{"compound": "trigonal Ga4V2O9", "space_group": "P-3c1", "method": "HSE06", "electronic dielectric constant": 4.30, "refr. index": 2.07, "optical birefringence": 0.071, "normal-incidence reflectance below the band gap": 0.122, "α_e [Å³ per formula unit]": 18.5}
{"compound": "monoclinic NaMoO(PO4)", "space_group": "C2/c", "method": "r2SCAN+U shifted to the HSE06 gap", "electronic dielectric constant": 10.8, "long-wavelength birefringence": 3.274, "Δn at 589 nm": 1.604, "E_onset (direct absorption, α = 1/μm) [eV]": 0.84, "calculated energy difference ΔE (absorption onset minus band gap) [eV]": 0.01}
{"compound": "trigonal RbK2Ho(PO4)2", "space_group": "P-3m1", "method": "r2SCAN", "electronic dielectric constant": 2.63, "frequency of the lowest Γ-point optical mode [cm^-1]": 30, "highest Γ-point phonon frequency including LO–TO splitting [cm^-1]": 1200}
{"compound": "2H-WS2", "space_group": "P63/mmc", "method": "r2SCAN and r2SCAN+rVV10", "electronic dielectric constant": 10.7, "ionic dielectric constant ε_ion": 0.02, "refr. index": 3.26, "optical birefringence": 1.311, "normal-incidence reflectance below the band gap": 0.282, "α_e [Å³ per formula unit]": 9.90, "measured": "refractive index = 2.44 (layered, uniaxial, at 1550 nm, along c, spectroscopic ellipsometry), size of the birefringence = 1.31 (roughly, optically negative, for light of 1,550 nm, by spectroscopic ellipsometry, on exfoliated multilayer flakes); WS2 (3R, R3m): electronic permittivity = 6.8 (along c, 77 K, derived from reflectance at 0.83 um, liquid-nitrogen temperature)"}
{"compound": "rock-salt AgBr", "space_group": "Fm-3m", "method": "r2SCAN0", "electronic dielectric constant": 4.49, "measured": "electronic permittivity = 4.62 (NaCl type)"}
{"compound": "orthorhombic K2CoSe2", "space_group": "Ibam", "method": "r2SCAN+rVV10 and HSE06", "electronic dielectric constant": 4.09, "ionic dielectric constant ε_ion": 2.87, "refr. index": 2.02, "optical birefringence": 0.260, "normal-incidence reflectance below the band gap": 0.114, "α_e [Å³ per formula unit]": 17.1}
{"compound": "cubic ZnNiCr4S8", "space_group": "F-43m", "method": "r2SCAN and HSE06", "electronic dielectric constant": 8.22, "ionic dielectric constant ε_ion": 3.14, "refr. index": 2.87, "optical birefringence": 0.000, "normal-incidence reflectance below the band gap": 0.233, "α_e [Å³ per formula unit]": 41.3}
{"compound": "tetragonal EuMnSbF", "space_group": "P4/nmm", "method": "HSE06", "electronic dielectric constant": 7.56, "refr. index": 2.75, "optical birefringence": 0.554, "normal-incidence reflectance below the band gap": 0.218, "α_e [Å³ per formula unit]": 14.0}
{"compound": "tetragonal Ca5Sb3F", "space_group": "I4/mcm", "method": "r2SCAN and r2SCAN+rVV10", "electronic dielectric constant": 9.35, "ionic dielectric constant ε_ion": 11.7, "refr. index": 3.06, "optical birefringence": 0.279, "normal-incidence reflectance below the band gap": 0.257, "α_e [Å³ per formula unit]": 43.3}
{"compound": "triclinic PdAu2F6", "space_group": "P-1", "method": "HSE06", "electronic dielectric constant": 4.25, "refr. index": 2.06, "optical birefringence": 0.792, "normal-incidence reflectance below the band gap": 0.120, "α_e [Å³ per formula unit]": 15.6}
{"compound": "Y2MoO3(SeO3)3", "space_group": "P-1", "method": "r2SCAN", "electronic dielectric constant": 4.02, "ionic dielectric constant ε_ion": 6.79, "refr. index": 2.00, "optical birefringence": 0.165, "normal-incidence reflectance below the band gap": 0.112, "α_e [Å³ per formula unit]": 28.4}
{"compound": "BaMgF4", "space_group": "Cmc21", "method": "HSE06", "electronic dielectric constant": 2.17, "refr. index": 1.47, "optical birefringence": 0.028, "normal-incidence reflectance below the band gap": 0.037, "α_e [Å³ per formula unit]": 5.82, "measured": "refractive index = 1.4436 (single crystal, at 1064.2 nm, least principal value, 298 K)"}